Calculated properties

CdZrN₂ in I4₁/amd by DFT-HSE06 → calculated E_gap 1.51 eV
CsRbCa₂Bi₂ in P4mm by DFT-HSE06 → calculated E_gap 1.44 eV
NiCr₅S₈ in P1̄ by DFT-HSE06 → calculated E_gap 0.00 eV
RbCuCrTe₂Se in P2₁/m by DFT-HSE06 → calculated E_gap 0.00 eV
Sc₅Te₃ in Pnma by DFT-r2SCAN → calculated E_gap 0.00 eV
La3BiAs2 in Immm by DFT (LDA) → calculated E_gap 0.00 eV
C12H14Br2N2O4Zn in P-1 by DFT-HSE06 → calculated E_gap 4.20 eV
Fe3As in Pm-3m, (111) surface, 4.1 Å film by DFT (LDA) → calculated E_gap 0.00 eV
TaWRe in I4mm by DFT-r2SCAN → calculated E_gap 0.00 eV
LiCa₂PuTe₄ in P2/m by DFT-HSE06 → calculated E_gap 1.43 eV
Rb₂FeO₄ in Pnma by DFT-HSE06 → calculated E_gap 3.57 eV
Zn₄AlGaO₇ in P6₃/mmc, +3% biaxial strain in the (0001) plane, other dimensions held by LC-ωPBE → calculated E_gap 8.54 eV
TiCrB₄ in P6/mmm by DFT-PBEsol → calculated E_gap 0.00 eV
TaMo₃ in Fm3̄m by DFT-PBEsol → calculated E_gap 0.00 eV
CsLaP4O12 in P21 by DFT-HSE06 → calculated E_gap 7.15 eV
CuBS2 in P21, +1.5% uniaxial strain along [001] by DFT-r2SCAN → calculated E_gap 1.32 eV; vs experiment: CuBS2 (I-42d): optical gap = 3.61 eV (at an unstated temperature, by diffuse reflectance, on a powder)